First-principles data

NbRuPtAl (I-4m2) by HSE06 → bulk elastic modulus 243 GPa
SnZrTiWS8 (P-1) by r²SCAN+D3(BJ) → density of states within about 0.4 eV of the Fermi energy 0.337 states/eV per atom
As2Se2S (C2/m), T = 300 K by r²SCAN+rVV10 → median group velocity v_g of the heat carriers in the most thermally resistive direction 1.2 km/s, median τ_ph (heat carriers, lowest-κ direction) 18 ps
AlLiMg2Se4 (I-42m) by PBEsol → minimum optical phonon frequency ω_min at the Γ point (imaginary modes negative) 71.95 cm^-1, relative permittivity ε_r (electronic contribution, averaged over directions) 4.875, orientationally averaged refractive index in the long-wavelength limit 2.208, double refraction (n_e − n_o) 0.027
GaInSe3 (P21/m), ultrathin sheet, number of layers: 4 by PET-OMAD-S+D3(BJ) (machine-learned potential) → cleavage energy -0.14 J m⁻²
BaZnO2 (Cmcm), -1.5% biaxial strain in the (001) plane by HSE06 → volume 15.3 A^3/atom [experimental value: unstrained BaZnO2 (P3121): volume 17.00 Å³/atom (diffraction)]
Y2Si2O7 (Fd-3m), -1% uniaxial strain along [110] by r²SCAN → mass density 5.191 g/cm³, average nearest-neighbor distance 1.890 Å, minimum first-shell distance around Y 2.078 Å, longest Y–neighbour distance in the first coordination sphere 2.080 Å, strain averaged over the two transverse directions 0.261 % [experimental value: unstrained Y2Si2O7 (phase not stated): density 4.06 g/cm³]
RhCdKF6 (Imma) by HSE06 → theoretical direct band gap 3.44 eV, theoretical E_g^SOC 3.40 eV
Ce(H2PO2)3·H2O (P-1) by r²SCAN+rVV10 → second-order elastic constant C24 0.3 GPa, second-order elastic constant C25 -1.5 GPa, second-order elastic constant C26 8.1 GPa, second-order elastic constant C34 1.5 GPa, second-order elastic constant C35 -4.0 GPa, second-order elastic constant C36 -6.3 GPa
CuAsO3 (R-3), n-type conduction by r²SCAN+SOC (remark: The undoped crystal's own electrons and holes change the coefficient by 10 μV/K or more up to 10²⁰ per cm³ at 300 K, up to 10²⁰ at 600 K and up to 10²⁰ at 900 K, and the second set's often at heavier doping and lower temperature too. Those values hang on the overlap, and on giving electrons and holes the same relaxation time. r2SCAN can close a real gap. HSE06 gives these bands a gap of 0.80 eV) → Seebeck coefficient at 300 K and a carrier concentration of 1e+18 cm⁻³ -46 uV/K, Seebeck coefficient at 300 K and a carrier concentration of 1e+19 cm⁻³ -47 uV/K, Seebeck coefficient at 300 K and a carrier concentration of 1e+20 cm⁻³ -49 uV/K
NiZnSb2O5 (P-1) by r²SCAN+U+rVV10 → heat of formation -1.43 eV atom⁻¹
Al2Cr (Cmcm) by r²SCAN → Im ε_inter at ħω = 0.5 eV 14, Im ε_inter at ħω = 0.75 eV 20, Im ε_inter at ħω = 1 eV 22, Im ε_inter at ħω = 1.25 eV 25, Im ε_inter at ħω = 1.5 eV 27, Im ε_inter at ħω = 2 eV 23
SrI2 (strontium diiodide) (P42/mnm) by HSE06 → theoretical direct band gap 4.82 eV
HfBa2Se3S (Immm) by HSE06 → high-frequency dielectric constant 6.53, refr. index 2.56, refractive index anisotropy (Δn) 0.116, sub-gap reflectivity R 0.191, electronic dipole polarizability 32.1 Å³ per formula unit
Ag2GeTeS2(010) (Imm2), outermost layer Ag, subsurface S, from the bulk band edges by r²SCAN+rVV10 → CBM depth below vacuum 4.83 eV
ZrHfON2 (I4mm), p-type carriers by HSE06+SOC → largest ratio of power factor to scattering time at 300 K 46 ×10¹⁰ W/(m K² s), largest ratio of power factor to scattering time at 600 K 89 ×10¹⁰ W/(m K² s), largest ratio of power factor to scattering time at 900 K 130 ×10¹⁰ W/(m K² s)